Simulation summary

KSrPSe4 (space group P21/m) / r²SCAN+rVV10 / volume 29.1 Å³ per atom
monoclinic hafnium zirconium niobium telluride HfZr2NbTe8 (space group P2/m, no. 10) / rVV10 / volume 30.3 Å³ per atom
B3 BeS / DFT-r2SCAN / volume 14.4 Å³ per atom
corundum-type Ta2Mg4O9 (space group P-3c1, no. 165) / DFT-PBE / volume 11.1 Å³ per atom [measured: volume = 10.82 Å³/atom (diffraction)]
Ni21Ga2B6 (space group Fm-3m) / DFT-r2SCAN / volume 9.6 Å³ per atom
monoclinic rubidium actinium plutonium oxide Rb3AcPu2O9 (space group C2, no. 5) / r²SCAN+U / volume 17.5 Å³ per atom
ZrTiTe4 (space group P2/m) / DFT (LDA) / volume 27.0 Å³ per atom
monoclinic thallium protactinium sulfide Tl4PaS4 (space group C2/m, no. 12) / r²SCAN+rVV10 / volume 28.1 Å³ per atom
hexagonal BaGeSi (space group P-6m2, no. 187) / DFT-r2SCAN / volume 26.9 Å³ per atom
Sr3In2O5Se (space group P4/mmm) / DFT-r2SCAN / volume 17.5 Å³ per atom
NbNiSn (space group F-43m), at 1.5 GPa / DFT-PBEsol / volume 17.2 Å³ per atom
tetragonal CdMgSi2P4 (space group I-4, no. 82), +2.4% biaxial strain parallel to (001) / DFT-r2SCAN / volume 21.3 Å³ per atom
rock-salt PbTe / r²SCAN+rVV10 / volume 34.3 Å³ per atom [measured: volume = 33.61 Å³/atom (298 K, diffraction)]
CuMgMo2N3 (space group Pm) / DFT-r2SCAN / volume 10.2 Å³ per atom
monoclinic Si2SnGe (space group Cc, no. 9), -1% axial strain in the [001] direction / DFT-HSE06 / volume 23.8 Å³ per atom
rhombohedral intermetallic Ba2Ni2Zn (space group R-3m, no. 166) / r²SCAN+rVV10 / volume 28.2 Å³ per atom